Simulation summary

- cubic strontium fluoride, under biaxial strain of -2.4% in the (001) plane: DFT-PBEsol wavenumber of the lowest-lying optical phonon at the Brillouin zone centre (negative if imaginary) 231.6 cm^-1, directionally averaged lattice thermal conductivity κL at 300 K 11.86 W/m-K, κL perpendicular to c at 300 K 11.93 W/m-K, c-axis κ_lat at 300 K 11.72 W/m-K, lattice thermal conductivity (κxx + κyy + κzz)/3 at 300 K with one isotope per element 11.88 W/m-K [experiment: unstrained SrF2 (Fm-3m): thermal conductivity = 8 W/(m K) (295 K); unstrained SrF2 (cubic, Fm-3m): thermal conductivity = 8.3 W/(m K) (single crystal, 300 K)]
- LiYTe2 (R-3m): DFT (LDA) wavenumber of the lowest-lying optical phonon at the Brillouin zone centre (negative if imaginary) 96.64 cm^-1